MnNi4Si (space group C2/m); r2SCAN; C11 296 GPa; C12 192 GPa; C13 110 GPa; C22 260 GPa; C23 176 GPa; C33 302 GPa
Sr2SnTe4 (space group Ama2); r2SCAN+rVV10 shifted to the HSE06 gap; index of refraction along a at a wavelength of 589 nm 3.29; real part of the refractive index for E ∥ b at 589 nm 3.21; refractive index n in the crystallographic c direction at λ = 589 nm 3.36
pyroxene-type FeGeO3, at 600 kelvin; r2SCAN+U; phononic part of the thermal conductivity for heat flow along the crystallographic a axis 3.4 W m-1 K-1; κ_ph ∥ b 3.2 W m-1 K-1; κ_ph ∥ c 4.5 W m-1 K-1
Mo2FeB2 (space group P4/mbm); r2SCAN+rVV10; V/N 10.4 Å³ per atom [observed: volume 10.60 Å³/atom (diffraction)]
FeAsO4 (space group Pmn2_1); r2SCAN+U; electron effective mass 21.00 m0
Cu2ZnSiTeS3 (space group Cm), H_{i} center, under the most favorable growth conditions for the defect; r2SCAN with HSE06 band edges; formation energy (E_F = E_g/2) 1.42 eV
InGaS3 (space group Cmc2_1), (010) in-plane biaxial strain of -2.4%; r2SCAN+rVV10; electron effective mass 0.26 m0
IrF3 (space group R-3c), at 600 kelvin; r2SCAN; median mean free path (MFP) of heat-conducting phonons 27 nm; κ-weighted median phonon speed 3.1 km/s; median relaxation time of heat-carrying phonons 8.0 ps
SrCu(OH)4·H2O(100) (space group P2/c), outermost layer a half layer of O, subsurface H and H; r2SCAN; E_surf 0.26 J/m²
Zn2GeSiP4 (space group I-4), P vacancy; HSE06; (+/0) charge transition level above the VBM 0.72 eV; (+/0) charge transition level below the CBM 1.17 eV; (0/-) charge transition level above the VBM 1.18 eV; (0/-) charge transition level below the CBM 0.71 eV
Li2ZnSiTe4 (space group I-4); r2SCAN+rVV10; shear modulus of elasticity 14 GPa; Young's modulus 36 GPa
AgPtB (space group P-3m1), 4 + 4 superlattice; vdW-DF3-opt1; ΔE_f 0.26 eV atom⁻¹
CuAs4S3Cl (space group Pbcm); r2SCAN+rVV10 shifted to the HSE06 gap; computed absorption edge offset above E_g 0.32 eV; direct absorption edge (α = 10 μm⁻¹) 3.00 eV; optical absorption coefficient for vertical transitions at a wavelength of 589 nm 0.00 per μm; ideal solar cell efficiency for a 0.5 μm thick absorber with direct absorption only 8.6 %
U2Ni2Sn (space group P4/mbm), (100) surface, 6.7 Å film; BEEF-vdW; DOS within ~0.2 eV of E_F 1.933 states/eV per atom; spin polarization near the Fermi level 40.42 %; highest spin magnetic moment among all atomic sites 2.034 μB
Ba3W2O9 (space group R-3c), Cs substituting for Ba, 1 in 6; vdW-DF2; total spin moment m_s of the cell 1 μB; highest spin magnetic moment among all atomic sites 0.640 μB
AgF(0001) (space group P6_3/mmc), outermost layer a half layer of F, subsurface Ag; r2SCAN; outward displacement of the outermost F atoms relative to the slab centre -0.49 Å